Calculated properties

| crystal | symmetry | functional | remark | result | expt. |
|---|---|---|---|---|---|
| beta-Ag2HgI4 | - | r²SCAN | - | powder d 26.5 pm/V; largest d with pump and harmonic polarised alike 36.1 pm/V; Miller ratio 0.348 pm/V | - |
| AuSbS2 | Pm | PBEsol+D3 | - | mean electron mass 0.33 electron masses | - |
| (100) Na2Ti3O7-type Li2Ti3O7 surface | - | r²SCAN | - | surface energy 0.76 J/m² | - |
| PtNi | Pmmn | LDA | doubtful: it includes the strain energy of another functional's geometry | energy of formation -0.01 eV per atom | PtNi (P4/mmm): formation enthalpy = -19 kJ/mol, or -0.096 eV/atom (298 K, calorimetry) |